Computed values

PBE gives Ni₂O₃ (Pbcn) a calculated energy gap of 0.00 eV.
an optimally tuned hybrid with spin-orbit coupling gives Rb3NaMg4H12 (Im-3m) a calculated energy gap of 4.80 eV.
LDA gives AlInScN₃ (P3m1) a calculated energy gap of 1.62 eV.
HSE06 gives BiPbTe₂Br (R3m) a calculated energy gap of 1.68 eV.
HSE06@PBE predicts that smithsonite (ZnCO₃) (R3̄c) has a calculated energy gap of 5.84 eV.
r2SCAN+U+rVV10 gives PtMnBr₆ (R3̄) a calculated energy gap of 1.17 eV.
DD-RSH-CAM with spin-orbit coupling predicts that NaCaBr3 (R-3) has a calculated energy gap of 7.57 eV.
r2SCAN predicts that LaMg2H7 (P41212) has a calculated energy gap of 3.29 eV.
rev-vdW-DF2 gives WB₂Se₂S₂ (P3m1) a calculated energy gap of 1.44 eV.
B3LYP gives La2YScO6 (Pm) a calculated energy gap of 5.21 eV.
r2SCAN+rVV10 gives ZnSe (P6₃/mmc) a calculated energy gap of 0.00 eV. Experimentally, ZnSe (sphalerite, F-43m) has a band gap of 2.58 eV (at Γ).
r2SCAN predicts that K4Cr5Se7S3 (Cm) has a calculated energy gap of 0.00 eV.
HSE06 gives Au2BrCl (P42cm) a calculated energy gap of 2.69 eV.
DD-RSH-CAM gives wurtzite MgS (P6₃mc) a calculated energy gap of 5.60 eV.
PBE predicts that TlAgK₂I₆ (Fm3̄m) (under an applied pressure of 2 GPa) has a calculated energy gap of 0.00 eV.
HSE06 predicts that rock-salt SrTe (Fm-3m) (at 1 GPa) has a calculated energy gap of 2.30 eV. Experiment gives SrTe (Fm-3m) at ambient pressure a smallest direct gap of 3.6 eV (optical spectroscopy).